Simulation summary

[r2SCAN0] 2H-stannic sulfide (remark: without LO-TO splitting): ω_max(Γ) = 359 cm⁻¹; vs measured: highest zone-centre phonon 339 cm⁻¹ (single crystal, room-temperature far-infrared reflectivity)
[r2SCAN] ScCu₂ (space group I4/mmm, #139) (remark: without LO-TO splitting): ω_max(Γ) = 263 cm⁻¹
[PBEsol] Mg₂BeCdS₄ (space group R3m, #160): lowest zone-center optical phonon frequency (negative if imaginary) = 22.78 cm⁻¹, direction-averaged optical dielectric constant = 4.923, average κ_L at room temperature = 4.426 W/m-K, phonon thermal conductivity κ_ph in the plane normal to c at room temperature = 5.498 W/m-K, Tr(κ_L)/3 at room temperature with zero isotopic mass variance = 4.503 W/m-K, long-wavelength refractive index n_∞ averaged over polarisation directions = 2.219
[r2SCAN+rVV10] spinel Y2CdS4 (space group Fd-3m): bulk/shear modulus ratio = 3.00, longitudinal elastic wave velocity (v_l) = 5.06 km s⁻¹, S-wave velocity V_S = 2.43 km s⁻¹, average acoustic velocity = 2.73 km s⁻¹, T_D = 278 K, minimum lattice thermal conductivity κ_min = 0.64 W/m-K
[r2SCAN+rVV10] SbAs₃ (space group R3m, #160): ρλ along the worst axis = 75.2 ×10⁻¹⁶ Ω m²
[r2SCAN] CmAtO₅ (space group C2/c, #15): M_tot = 0.00 μB per formula unit
[DD-RSH-CAM] ordered Cd₀.₅Zn₀.₅Se (space group Pmn2₁, #31), point defect Li_Zn: (0/1−) acceptor level above the valence band = 0.07 eV, (0/1−) acceptor level below the conduction band = 2.34 eV
[r2SCAN+U] vanadium(III) oxyfluoride (VOF) (space group P2₁/m, #11): magnetic moment = 0.7 μB/atom
[r2SCAN+rVV10 with HSE06 band edges] kesterite Cu₂ZnGeTe₄, point defect Hᵢ, at the chemical potential limit most favorable to the defect: energy of formation for net charge +1 with the electron chemical potential at the VBM = 1.57 eV, energy of formation for net charge -1 with the electron chemical potential at the VBM = 2.21 eV
[r2SCAN] La₂Pt₃GaGe₄ (space group P4̄m2, #115): interband part of Im ε(ω) at a photon energy of 0.5 eV = 59, interband part of Im ε(ω) at a photon energy of 0.75 eV = 30, interband part of Im ε(ω) at a photon energy of 1 eV = 21, interband part of Im ε(ω) at a photon energy of 1.25 eV = 21, interband part of Im ε(ω) at a photon energy of 1.5 eV = 19, interband part of Im ε(ω) at a photon energy of 2 eV = 18
[r2SCAN] Y3Ru4Si12 (space group Cmce), neutral Y vacancy, site 4a at 0 0 0, Y-rich: unrelaxed E_form = 3.93 eV, change in total magnetic moment = 0.0 μB
[r2SCAN+rVV10] monolayer SnSe on Rh(110) (remark: the sheet didn't stay whole): W_ad (unrelaxed) = 4.242 J/m², sheet-to-surface distance = 1.416 Å, contact work function = 4.521 eV
[r2SCAN] BiCuO₃ (space group P2₁/c, #14): root-mean-square displacement of Bi along one axis at 0 K = 0.033 Å, root-mean-square displacement of Cu along one axis at 0 K = 0.039 Å, root-mean-square displacement of O along one axis at 0 K = 0.059 Å
[HSE06] CdZn3Te4 (space group P-43m), Zn 2p3/2 core level: BE relative to the VBM = 1018.70 eV
[r2SCAN+rVV10] TlGaAlI₃(101̄) surface (space group P2₁/m, #11): γ_surf = 0.2 J/m²
[HSE06+D3(BJ)] In3GaS4 (space group Cm), +2% biaxial strain in the (100) plane: calculated minimum direct energy gap = 1.325 eV
[r2SCAN] Fe₄AlGe (space group Pmc2₁, #26): modulus of rigidity (G) = 66.6 GPa, modulus of elasticity in tension = 174 GPa, transverse contraction ratio = 0.31, volumetric mass density = 7.20 g/cm³, K = 150 GPa, A^U = 0.76
[a search for surface states (r2SCAN)] SrMg₂As₂ (space group P3̄m1, #164): calculated energy depth to which empty surface states extend into the bandgap = 0.00 eV, calculated in-gap extent of occupied surface states above the bulk VBM = 0.00 eV, calculated energy range of the band gap covered by surface states = 0.00 eV
[r2SCAN] InAl₂P₂Bi (space group I4̄m2, #119): volumetric mass density = 4.749 g/cm³, mean nearest-neighbour distance = 2.493 Å, a-axis lattice constant = 4.161 Å, c = 17.76 Å, ⟨d_NN⟩ (Bi site, 4-fold coordination) = 2.675 Å
[r2SCAN] Mo2Zn3Ga (space group P63/mmc), (11-20) surface: vacuum work function = 4.3 eV
[r2SCAN+rVV10] non-crystalline Ti₂₁Hf₁₂.₃O₆₆.₇ (remark: a learned potential made the glass): gravimetric density = 6.106 g/cm³, modulus of elasticity in tension = 126.106 GPa, average cation coordination number = 5.910, average bond length d_avg = 2.004 Å, formation energy = -3.448 eV/atom
[r2SCAN] La₃Ni₇Ru₂ (space group R3̄m, #166): mean Bader atomic volume of lanthanum = 19.4 Å^3, mean Bader atomic volume of nickel = 13.8 Å^3, mean Bader atomic volume of ruthenium = 16.2 Å^3
[r2SCAN+DMFT at 600 K, paramagnetic] Sr₂Os₂O₇ (space group Fd3̄m, #227), double counting: following, bands: r2scan, kelvin: 600: paramagnetic DMFT band gap = 0.0 eV, DMFT persistent local moment = 0.96 μB, instantaneous local moment from dynamical mean-field theory = 1.91 μB
[r2SCAN] YbPtSi (space group Pnma, #62): ħω_p (intraband, unscreened) = 3.07 eV, lowest principal unscreened plasma frequency = 2.27 eV, lowest plasmon energy = 16.71 eV, plasmonic FOM (−Re ε/Im ε) at 633 nm = 0.10, total solar absorptance of an opaque surface = 43 %, T_vis of a 10 nm film = 34 %
[HSE06] ordered Sn₀.₅Ge₀.₂₅Si₀.₂₅ (space group Pmm2, #25): density of states N(E) averaged over approximately E_F ± 0.2 eV = 0.015 states/eV per atom
[PBEsol] Nb₈Ag (space group I4/mmm, #139), +1% (001) biaxial strain: density of states N(E) averaged over approximately E_F ± 0.2 eV = 0.966 states/eV per atom, strain energy per atom = 2.723 meV atom⁻¹, mean in-plane normal stress in the tension-positive convention = 2.347 GPa
[PBEsol] ordered In₀.₅GaAl₀.₅O₃ (space group R3̄, #148), under an applied pressure of 10 GPa: lowest zone-center optical phonon frequency (negative if imaginary) = 117.5 cm⁻¹, average κ_L at room temperature = 8.979 W/m-K, phonon thermal conductivity κ_ph in the plane normal to c at room temperature = 9.542 W/m-K, Tr(κ_L)/3 at room temperature with zero isotopic mass variance = 8.999 W/m-K
[r2SCAN+U] Na₂Fe(AsO₄)(CO₃) (space group P2₁/m, #11): Fe 3d orbital occupancy per atom = 5.6, mean energy of the filled iron 3d states measured from the valence band edge = -5.93 eV, C 2p orbital occupancy per atom = 1.4, mean energy of the filled carbon 2p states measured from the valence band edge = -5.76 eV, As 4s orbital occupancy per atom = 0.5, mean energy of the filled arsenic 4s states measured from the valence band edge = -9.14 eV
[PBEsol] Cr2NiB2 (space group Immm), (010) surface, 10.8 Å film: vacuum work function = 5.4 eV
[HSE06] ZrAuGa (space group F4̄3m, #216): calculated bandgap energy = 0.9 eV
[r2SCAN+U] LaCoTeO₆ (space group P312, #149): vibrational free energy F_vib at T = 50 K = 73 meV atom⁻¹, vibrational free energy F_vib at T = 100 K = 72 meV atom⁻¹, vibrational free energy F_vib at T = 200 K = 63 meV atom⁻¹, vibrational free energy F_vib at T = 298 K = 48 meV atom⁻¹, vibrational free energy F_vib at T = 600 K = -32 meV atom⁻¹, vibrational free energy F_vib at T = 1000 K = -193 meV atom⁻¹
[r2SCAN with HSE06 band edges] beta-BaZr(PO₄)₂, point defect Va_O, Wyckoff position 2d (1/3, 2/3, 0.05) (remark: further charges may be stable; The perfect crystal gains by a distortion that a defect or a carrier set off in another calculation, so it is probably unstable at 0 K, and these numbers are for the undistorted form): N_unpaired (q = +2) = 0.00, N_unpaired (q = +1) = 1, N_unpaired (q = 0) = 0.00